Crystal, Space group, Case, Theory, Remark, Result, measured
Zr₂Sc₂SrSb₂S, "I4/mmm, No. 139", -, r²SCAN, -, γ (most stable face and termination) 0.50 J/m²; work function of the most stable termination of the lowest-energy surface 1.33 eV, -
Ga₄Mg₄Sr₃, "Immm, No. 71", -, r²SCAN, "metallic, and in good metals electrons carry most of the heat", bulk/shear modulus ratio 1.54; longitudinal acoustic velocity 4.42 km/s; transverse acoustic velocity 2.60 km/s; average sound velocity 2.89 km/s; Debye temperature θD 291 K; minimum phonon thermal conductivity 0.61 W/m-K, -
La2SnO, P4/nmm, -, r2SCAN+rVV10, -, mass density 6.51 g/cc; decomposition energy (negative if stable) -10 meV atom⁻¹; E_coh 5.81 eV atom⁻¹; DOS at the Fermi level 0.27 per eV per atom, -
Mo3W5, Cmmm, -, GGA-PBEsol, -, volume 15.6 Å³/atom, -
Fe12O13, P1, -, r2SCAN+U, -, ΔE_hull 31 meV atom⁻¹; mass density 5.60 g/cc, -
C₂₀H₁₂CuN₂O₄, "C2/c, No. 15", -, r2SCAN+rVV10 shifted to the HSE06 gap, -, static index of refraction (electronic only) 1.77; high-frequency relative permittivity 3.15; refractive index at 589 nm 1.83; static electronic birefringence 0.264; double refraction for 589 nm light 0.293; Abbe's number 18, -
Fm-3m VH2(110) on P63/m AcBr3(10-11), -, -, r2SCAN+rVV10, -, d_min (film–substrate) 2.50 Å; interfacial dipole shift -0.66 eV, -
C₁₂H₈Br₂MnN₄, "Pnnm, No. 58", -, r2SCAN+rVV10 and HSE06, -, vibrational frequency with the highest IR intensity 701 cm^-1; intensity of the strongest IR band 199 km/mol; total IR intensity 1966 km/mol; maximum polar-mode LO frequency ωLO 3224 cm^-1, -
Nb₀.₂₅Ta₀.₇₅S₂, "P6₃/mmc, No. 194", configurationally random alloy, r2SCAN+rVV10, -, mean absolute spin magnetic moment within Nb atomic spheres 0.18 Bohr magnetons; mean absolute spin magnetic moment within Ta atomic spheres 0.18 Bohr magnetons, -
Si–Se glass (41 at.% Si and 59 at.% Se), -, -, r2SCAN+rVV10, a learned potential made the glass, harmonic heat capacity at 100 K 0.228 J g⁻¹ K⁻¹; harmonic heat capacity at 150 K 0.290 J g⁻¹ K⁻¹; harmonic heat capacity at 200 K 0.332 J g⁻¹ K⁻¹; harmonic heat capacity at 250 K 0.359 J g⁻¹ K⁻¹; harmonic heat capacity at room temperature 0.377 J g⁻¹ K⁻¹; harmonic heat capacity at 400 K 0.398 J g⁻¹ K⁻¹, -
ZnAs₂, "P2₁/c, No. 14", -, PBE0, -, calculated Eg^dir 1.52 eV, "band gap 0.98 eV (300 K, exciton line in transmission plus binding energy)"
Mn₂P₃O₁₀, "P-1, No. 2", -, r2SCAN+U, -, VBM offset between the two spin channels 1.18 eV; fully spin-polarised energy range at the bottom of the conduction band 2.28 eV, -
C₁₇H₁₆BrNO, "P2₁, No. 4", -, r2SCAN+rVV10, -, me* at 7° from a 3.0 m_e; effective electron mass in the b direction 3.1 m_e; electron mass 7° off the ab-plane normal 12 m_e, -
PtSSe/PtS₂ bilayer, -, -, r2SCAN+rVV10 with HSE06 band edges, this method failed a lab check: barrier for holes, ΔEv (PtS₂ relative to PtSSe) -0.800 eV, -
SrS₂, "I4/mcm, No. 140", -, DD-r2SCANH with spin-orbit coupling, -, difference between the lowest direct and fundamental band gaps (E_dir − Eg) in DD-r2SCANH 0.71 eV, -
BiAsSe3, P21/m, "Se vacancy, site 2e at 0.58 0.25 0.37, in the growth that favours it most", r2SCAN+rVV10 with HSE06 band edges, "further charges may be stable; By its imaginary polar vibration the perfect crystal would distort at 0 K, and these numbers are for the undistorted form", E_form at the VBM (q = +2) -0.33 eV; E_form at the VBM (q = 0) 0.56 eV, -